First-principles data

With DFT-r2SCAN, we obtain for Al<sub>2</sub>Ga<sub>3</sub>InN<sub>6</sub> [P31m, No. 157] a volume per atom of 11.6 Å3/atom.
With PET-MAD-S 1.6 (machine-learned potential), we obtain for YSi [P21/m] a volume per atom of 21.7 Å3/atom.
Calculations on CoCuMg<sub>6</sub>O<sub>8</sub> [P4/mmm, No. 123] with r2SCAN+U yield a volume per atom of 9.3 Å3/atom.
Calculations on RaSrBiCmO<sub>6</sub> [P-1, No. 2] with DFT-r2SCAN yield a volume per atom of 16.3 Å3/atom.
With DFT-HSE06, we obtain for Cs<sub>2</sub>F<sub>6</sub>RbSc [Fm-3m, No. 225] a volume per atom of 21.1 Å3/atom.
Calculations on Ca<sub>2</sub>O<sub>6</sub>TaV [P2<sub>1</sub>/c, No. 14] with r2SCAN+U yield a volume per atom of 11.7 Å3/atom.
Calculations on NiPRu [F-43m, No. 216] with DFT-r2SCAN yield a volume per atom of 12.7 Å3/atom.
With HISS, we obtain for At<sub>2</sub>Cs<sub>2</sub>F<sub>2</sub>Pb [I4/mmm, No. 139] (at p = 1.5 GPa) a volume per atom of 33.1 Å3/atom.
Calculations on Ag<sub>2</sub>BaGe<sub>2</sub> [I4/mmm, No. 139] with DFT-PBEsol yield a volume per atom of 22.1 Å3/atom. In the lab, it shows a volume of 22.42 Å³/atom (diffraction).
Calculations on V2RhAl2 [I4/mmm] with DFT-r2SCAN yield a volume per atom of 13.7 Å3/atom.
Calculations on MnPb<sub>4</sub>Se<sub>2</sub>Te<sub>3</sub> [I4mm, No. 107] (ε<sub>biax</sub> = +1.2% in the (001) plane) with MACE-MPA-0 (machine-learned potential) (remark: not the ground state) yield a volume per atom of 32.1 Å3/atom.
Calculations on Mg3Cd3Zn4Sn2 [I4/mmm] with WC yield a volume per atom of 19.4 Å3/atom.
Calculations on SiTe [P-3m1, No. 164] with r2SCAN+rVV10 yield a volume per atom of 25.8 Å3/atom.
With DFT-r2SCAN, we obtain for CaO<sub>5</sub>Se<sub>2</sub> [C2/c, No. 15] a volume per atom of 16.0 Å3/atom. As measured, CaO5Se2 (Pbca) has a volume of 14.98 Å³/atom (diffraction).
Calculations on Ba8P3NI4 [R-3m] with r2SCAN+rVV10 yield a volume per atom of 37.8 Å3/atom.
Calculations on Mo5P3 [P63/m] with r2SCAN+rVV10 yield a volume per atom of 14.4 Å3/atom.
With DFT-r2SCAN, we obtain for AgAu<sub>4</sub>In [Cmmm, No. 65] a volume per atom of 18.2 Å3/atom.
With DFT-r2SCAN, we obtain for Ag<sub>7</sub>BiCr<sub>8</sub>S<sub>32</sub>Zr<sub>8</sub> [Fmm2, No. 42] a volume per atom of 20.9 Å3/atom.
Calculations on IrPd<sub>2</sub>V [Amm2, No. 38] with DFT-r2SCAN yield a volume per atom of 14.1 Å3/atom.
With DFT-r2SCAN, we obtain for GeO<sub>4</sub>Ti [I-4m2, No. 119] a volume per atom of 11.0 Å3/atom.
Calculations on GeSc<sub>3</sub>Te<sub>2</sub> [Fddd, No. 70] with DFT-r2SCAN yield a volume per atom of 24.1 Å3/atom.
With BLYP, we obtain for BaMnO<sub>3</sub> [P6<sub>3</sub>mc, No. 186] a volume per atom of 14.6 Å3/atom. In the lab, BaMnO3 (P63/mmc) shows a volume of 13.03 Å³/atom (diffraction).
With MACE-MPA-0 (machine-learned potential), we obtain for Bi3CuGeSe7 [P63] a volume per atom of 27.7 Å3/atom.
Calculations on Gd2Ti4O11 [C2/c] with DFT-r2SCAN yield a volume per atom of 11.9 Å3/atom.
With r2SCAN+D3(BJ)-ATM, we obtain for CsAgAu2Se2 [C2/m] a volume per atom of 30.6 Å3/atom.
With r2SCAN+U, we obtain for F<sub>2</sub>Fe<sub>3</sub>O<sub>2</sub> [Pmma, No. 51] a volume per atom of 12.0 Å3/atom.
Calculations on ZnGa2STeSe2 [P1] with PBEsol+D3(BJ) yield a volume per atom of 23.2 Å3/atom.
Calculations on CdPtSn [F-43m, No. 216] with MS-PBEl yield a volume per atom of 21.6 Å3/atom.
Calculations on Mg<sub>2</sub>N<sub>2</sub>Sr [P-3m1, No. 164] with vdW-DF yield a volume per atom of 15.3 Å3/atom.
Calculations on Al<sub>2</sub>As<sub>3</sub>Ga<sub>4</sub>Sb<sub>3</sub> [P3m1, No. 156] (ε<sub>biax</sub> = -1.5% in the (0001) plane) with DFT-PBEsol yield a volume per atom of 25.2 Å3/atom.
Calculations on Rb2KCaF5 [P4/mmm] with DFT-r2SCAN yield a volume per atom of 20.2 Å3/atom.
Calculations on Cd<sub>6</sub>S<sub>3</sub>Se<sub>2</sub>Te [R3m, No. 160] with DFT-r2SCAN yield a volume per atom of 28.0 Å3/atom.